Calculated properties

Task: estimate the BEEF-vdW result for fluorite-type lutetium dihydride.
Answer: cell volume per atom 10.7 Å3/atom
When it is measured, the volume is 10.62 Å³/atom (diffraction).

Q: What does r2SCAN with HSE06 band edges give for a fluorine-for-oxygen substitution in Mg$_3$ZnO$_4$ (Cm) (site 2a at 0.3 0 0.3, in the growth that favours it most) (remark: further charges may be stable)?
A: The formation energy with the Fermi level at midgap is -0.16 eV.

Q: What does PET-OMAD-S (machine-learned potential) give for Sr$_2$Cu$_2$In (Immm)?
A: The minimum optical phonon frequency ω$_{min}$ at the Γ point (imaginary modes negative) is 85.83 cm⁻¹.

Q: What does LDA give for scheelite-type lutetium arsenate (remark: doubtful: it includes the strain energy of another functional's geometry)?
A: The formation energy from the elements is -2.72 eV/atom.

Q: What does HSE03 give for Sn substituting for As (site 4 of 4) in In2GaPAs2 (Pm) (1 in 8) (remark: doubtful)?
A: The total magnetic moment per cell is 0.015 μ_B and the maximum spin magnetic moment on a single atom is 0.006 μ_B.

Q: What does r2SCAN give for SrAu$_2$Al$_5$ (Immm)?
A: The shortest Au–Al distance is 2.48 Å and the shortest Sr–Au distance is 3.29 Å.

Task: estimate the LDA result for Ga$_2$Al$_3$As$_3$Sb$_2$ (Imm2).
Answer: average electron effective mass 0.06 m₀

Task: estimate the r2SCAN result for Ti$_6$CuAl$_2$ (P-62m).
Answer: cell volume per atom 16.3 Å3/atom

Q: What does r2SCAN give for CsKRe$_2$O$_8$ (R-3m)?
A: The density-of-states mass of conduction electrons is 13 m₀, the conduction band effective density of states N$_c$ at 300 K is 1.1e+21 per cm³, the CB1–CB2 separation is 0.00 eV, the m$_h$ is 5.5 m₀, the density of states effective mass of holes is 11 m₀ and the effective density of states in the valence band at 300 K is 9.2e+20 per cm³.

Q: What does r2SCAN give for Ba$_2$Pt$_6$SiP (R-3m)?
A: The 3p orbital population per P atom (occupied states) is 3.8 and the mean energy of the filled phosphorus 3p states measured from the Fermi level is -5.36 eV.

Q: What does r2SCAN+rVV10 give for Ba$_3$CeTe$_7$ (Imm2)?
A: The ΔE$_{hull}$ is 60 meV/atom, the energy of cohesion is 4.12 eV/atom, the ρ$_{calc}$ is 5.77 g/cm3 and the energy of formation including the spin-orbit interaction is -1.525 eV/atom.

Q: What does r2SCAN give for the (010) surface of HfCoAl2 (Cmcm) (no spin)?
A: The work function Φ is 3.47 eV.

Task: estimate the r2SCAN+SOC result for MnIrO$_4$ (P2/m).
Answer: magnetic moment per atom 0.38 μB/atom

Task: estimate the r2SCAN with HSE06 band edges result for a boron vacancy defect in Sr$_6$ScAl(BO$_3$)$_6$ (R-3) (in the growth that favours it most).
Answer: formation energy with the Fermi level at midgap 1.95 eV

Task: estimate the r2SCAN result for Hf$_2$ZrPd$_3$ (P4/mmm).
Answer: real part ε$_1$ of the complex permittivity for 633 nm light -9.0 and imaginary part of the relative permittivity at 633 nm 12

Task: estimate the r2SCAN+U result for Fe3SnV2(PO4)6 (P1).
Answer: free-carrier plasma frequency 0.22 eV, RMS Fermi velocity 0.29 ×10⁵ m/s, ρλ 325 ×10⁻¹⁶ Ω m², ħω_p,min 0.09 eV, largest principal value of ω$_p$ 0.35 eV and electrical resistivity times electron mean free path (ρ·λ) for transport along the best axis 129 ×10⁻¹⁶ Ω m²

Q: What does r2SCAN+rVV10 give for C$_{12}$H$_{19}$NO$_7$ (P2$_1$)?
A: The electron effective mass m$_e$* at 2° to [10−1] is 39 m₀.

Q: What does r2SCAN give for Ba$_6$Ga$_5$N (R-3c)?
A: The 5p orbital population per Ba atom (occupied states) is 5.9, the mean energy of the filled barium 5p states measured from the Fermi level is -14.11 eV, the 4s orbital population per Ga atom (occupied states) is 1.3, the mean energy of the filled gallium 4s states measured from the Fermi level is -5.61 eV, the 4p orbital population per Ga atom (occupied states) is 2.6 and the mean energy of the filled gallium 4p states measured from the Fermi level is -1.82 eV.

Task: estimate the r2SCAN result for Hf$_2$Fe$_2$Al (Cmmm).
Answer: ρ$_{calc}$ 9.95 g/cm3

Q: What does HSE06 give for Cu$_2$ZnSiTe$_4$ (I-4)?
A: The theoretical E$_g$ (direct) is 1.47 eV and the theoretical band-gap energy (incl. SOC) is 1.04 eV.
Experimentally, Cu2ZnSiTe4 (tetragonal, I-42m) has a band gap of 1.47 eV.

Task: estimate the r2SCAN with HSE06 band edges result for BeTe (001) covered by K (remark: this method failed a lab check: a barrier's change between two contacts on one III–V crystal; this method failed a lab check: a barrier's change between two nitrides or other such compounds on Si or Ge).
Answer: φ$_{Bn}$ 2.15 eV and φ$_{Bp}$ 0.25 eV

Task: estimate the G0W0@r2SCAN, with the vacuum from r2SCAN result for a (001) slab of LiCdZn$_7$GaSe$_2$S$_8$ (P2$_1$).
Answer: surface IP (G0W0) 6.95 eV and surface electron affinity χ at the G_0W_0 level 4.18 eV

Q: What does r2SCAN, for the best-conducting or the mean polarisation give for CuS (F-43m)?
A: The ħω_p of the lowest plasmon (most conductive polarisation or polarisation average) is 2.50 eV.

Task: estimate the r2SCAN result for MgV$_4$Rh$_5$ (P4/mmm).
Answer: shortest V–Rh distance 2.55 Å and shortest Mg–Rh distance 2.76 Å

Q: What does rev-vdW-DF2 give for Hf$_2$Ti$_2$O (P4/mmm)?
A: The minimum optical phonon frequency ω$_{min}$ at the Γ point (imaginary modes negative) is 115.6 cm⁻¹.

Q: What does revTPSS give for Sc2TlInSe4 (P2/m)?
A: The theoretical bandgap is 0.31 eV.

Task: estimate the SevenNet-l3i5 (machine-learned potential) result for In$_4$NSbAs$_2$ (Pmm2).
Answer: maximum zone-centre phonon frequency ω$_{max}$ of the modelled cell 354.8 cm⁻¹ and E$_{mix}$ (ref. In$_4$NSb$_3$ and In$_4$NAs$_3$, both Pmm2) -2.037 meV/atom

Task: estimate the HSE06 result for a neutral Pb-on-Te antisite (site 1 of 2) in Pb3SSeTe (P3m1) (36 atoms/cell) (remark: doubtful: the moment doesn't fit the electron count, so bands are partly filled on this k-mesh).
Answer: theoretical gap between the highest occupied and lowest unoccupied levels 0.000 eV, total magnetic moment per cell 1 μ_B and maximum spin magnetic moment on a single atom 0.173 μ_B

Q: What does r2SCAN give for SrCaFe$_2$As$_2$F$_2$ (P4mm)?
A: The Ca NQCC (absolute value) is 0.873 MHz, the highest NQR transition frequency for Ca is 0.187 MHz, the zz component of the Fe electric-field-gradient tensor in its principal axis system is -2.43 ×10²¹ V/m², the (V$_{xx}$ − V$_{yy}$)/V$_{zz}$ at the Fe site is 0.57, the zz component of the F electric-field-gradient tensor in its principal axis system is -1.63 ×10²¹ V/m² and the (V$_{xx}$ − V$_{yy}$)/V$_{zz}$ at the F site is 0.10.

Q: What does r2SCAN+U shifted to the HSE06 gap give for Li2CaUCl8 (P-1)?
A: The long-wavelength refractive index is 1.67, the electronic contribution to the dielectric constant is 2.79, the real refractive index (589 nm) is 1.70, the long-wavelength refractive-index anisotropy is 0.051, the optical birefringence at 589 nm is 0.057 and the constringence is 37.

Q: What does PBEsol give for LaRu$_2$AsP (I4mm)?
A: The D(E) averaged from about 0.2 eV below to about 0.2 eV above E$_F$ is 0.510 states/eV per atom, the G$_H$ is 67.70 GPa, the Hill-averaged Young's modulus is 169.8 GPa, the single-crystal elastic constant C11 is 280.6 GPa, the single-crystal elastic constant C12 is 117.8 GPa and the single-crystal elastic constant C13 is 85.24 GPa.

Task: estimate the r2SCAN+rVV10 result for TeOF2 (Pca21).
Answer: mean atoms-in-molecules (AIM) charge on Te 2.62 e, mean atoms-in-molecules (AIM) charge on O -1.23 e and mean atoms-in-molecules (AIM) charge on F -0.69 e